Simulation summary

| Compound | Space group | System | Method | Remark | Result | experimental value |
|---|---|---|---|---|---|---|
| CrCdF6 | R-3, #148 | - | r²SCANh | - | largest local spin magnetic moment μ_spin 1.742 Bohr magnetons | - |
| RuLaBa2O6 | P-1, #2 | at p = 16 GPa | MS-B86bl | not the ground state | largest local spin magnetic moment μ_spin 2.003 Bohr magnetons | RuLaBa2O6 (P-1) at ambient pressure: ordered moment = 1.96 μB (powder, for Ru, neutron diffraction) |
| V2Ba2Se2OF2 | I4/mmm, #139 | - | LDA+U | not the ground state | largest local spin magnetic moment μ_spin 2.559 Bohr magnetons | - |
| CrCuRbTe2 | I-4m2, #119 | - | DFT (r2SCAN) | doubtful | largest local spin magnetic moment μ_spin 3.853 Bohr magnetons | - |
| cubic quadruple perovskite Mn7CaO12 | - | - | HSE12 | not the ground state | largest local spin magnetic moment μ_spin 3.614 Bohr magnetons | - |
| TaFePb2O6 | Pmm2, #25 | - | hybrid DFT (HSE06) | not the ground state | largest local spin magnetic moment μ_spin 4.224 Bohr magnetons | TaFePb2O6 (alloy, R3m): ordered moment = 3.08 μB (for Fe, 10 K, neutron powder diffraction) |
| C5H10N2NiO8 | P-1 | - | DD-RSH-CAM | - | largest local spin magnetic moment μ_spin 1.840 Bohr magnetons | - |
| WHfMoO6 | P1 | - | DFT (PBEsol) | not the ground state; doubtful | largest local spin magnetic moment μ_spin 0.538 Bohr magnetons | - |
| CrLi2RbO4 | I-42m, #121 | antiferromagnetic order between adjacent (110) planes | vdW-DF-cx | - | largest local spin magnetic moment μ_spin 0.850 Bohr magnetons | - |
| GaCrCu2O4 | P-3m1, #164 | 120° magnetic spiral | DFT (LDA) | - | largest local spin magnetic moment μ_spin 2.631 Bohr magnetons; total energy with respect to the solution started from parallel spins -45.56 meV per Cr atom | - |
| In2Co(101) surface | I4/mcm, #140 | film thickness 6.3 Å | hybrid DFT (HSE06) | doubtful: the cells may differ in a second way, such as a distortion that only some of them made, so their differences needn't come from the stated change | largest local spin magnetic moment μ_spin 1.879 Bohr magnetons | - |
| Mn2OSe | I-42d, #122 | - | DFT (PBEsol) | not the ground state | largest local spin magnetic moment μ_spin 3.988 Bohr magnetons | - |
| Ba2Fe2O5 | P4/mmm | spins parallel | DFT (PBEsol) | - | largest local spin magnetic moment μ_spin 2.863 Bohr magnetons; density of states N(E) averaged over approximately EF ± 0.4 eV 0.458 states/eV per atom; spin polarization near EF -27.46 % | BaFeO2.5 (monoclinic vacancy-ordered perovskite, P21/c): ordered moment = 3.8 μB (for Fe, 300 K, neutron powder diffraction) |
| VCsAs2O7 | C2, #5 | biaxial ε∥ = +4.5%, (010) plane | vdW-DF-cx | - | largest local spin magnetic moment μ_spin 1.808 Bohr magnetons | - |
| MnC18N5H16O4 | P-1, #2 | - | LDA+U | - | largest local spin magnetic moment μ_spin 3.714 Bohr magnetons | - |
| InBi3Se6 | Cm, #8 | Hf replacing Bi (site 1 of 3), site fraction 1/9 | r²SCAN-L | - | largest local spin magnetic moment μ_spin 0.127 Bohr magnetons | - |
| Cs2CuSnTeSe3 | Cm | - | hybrid DFT (HSE06) | - | largest local spin magnetic moment μ_spin 0.284 Bohr magnetons | - |
| Co2P2O7 | P21/c | (010) surface, 9.7 Å film | hybrid DFT (HSE06) | not the ground state | largest local spin magnetic moment μ_spin 2.700 Bohr magnetons | - |
| NiSrBa2O4 | C2/c, #15 | - | PBEsol+SOC | - | largest local spin magnetic moment μ_spin 1.251 Bohr magnetons; maximum absolute local orbital moment 0.112 Bohr magnetons | - |
| Pd3FeB4 | Pmm2, #25 | all spins aligned parallel | AM05 | - | largest local spin magnetic moment μ_spin 1.205 Bohr magnetons | - |
| SmAsO4 | I41/a, #88 | - | PBEsol+SOC | - | largest local spin magnetic moment μ_spin 4.920 Bohr magnetons; maximum absolute local orbital moment 2.110 Bohr magnetons | - |
| AlRuCl6 | R-3m, #166 | +2% strain along the [0001] axis, no transverse cell relaxation | DFT (r2SCAN) | not the ground state | largest local spin magnetic moment μ_spin 0.765 Bohr magnetons | - |
| Ni2Ge3O8 | C2/m | - | revPBE0 | - | largest local spin magnetic moment μ_spin 1.750 Bohr magnetons | - |
| TaCrBa2SO5 | I4mm, #107 | - | DFT (r2SCAN) | not the ground state | largest local spin magnetic moment μ_spin 2.612 Bohr magnetons | - |
| Li2MnAlO4 | Pmn21 | - | rSCAN | - | largest local spin magnetic moment μ_spin 3.601 Bohr magnetons | - |
| RhIrMn3S8 | Cm, #8 | at p = 4 GPa | HSEsol | - | largest local spin magnetic moment μ_spin 4.425 Bohr magnetons | - |
| RhNiKCl6 | P312, #149 | - | hybrid DFT (HSE06) | - | largest local spin magnetic moment μ_spin 1.641 Bohr magnetons | - |
| Cs2NiF5 | P4/mmm | - | r²SCAN+rVV10 | - | largest local spin magnetic moment μ_spin 0.842 Bohr magnetons | - |
| Ga5PtU | P4/mmm, #123 | - | DFT (r2SCAN) | not the ground state; doubtful | largest local spin magnetic moment μ_spin 1.226 Bohr magnetons | ordered moment = 0.25 μB (for U) |
| MnRbI3 | P63/mmc, #194 | - | DFT (r2SCAN) | - | largest local spin magnetic moment μ_spin 4.454 Bohr magnetons | - |
| Pb2RuScO6 | P21/c, #14 | - | HSEsol | not the ground state | largest local spin magnetic moment μ_spin 1.756 Bohr magnetons | - |
| rutile NiF2 | P42/mnm, #136 | - | AM05 | - | largest local spin magnetic moment μ_spin 1.541 Bohr magnetons | ordered moment = 1.96 μB (rutile with small orthorhombic distortion below TN, single crystal, for Ni, 10 K, high-energy nonresonant magnetic x-ray diffraction) |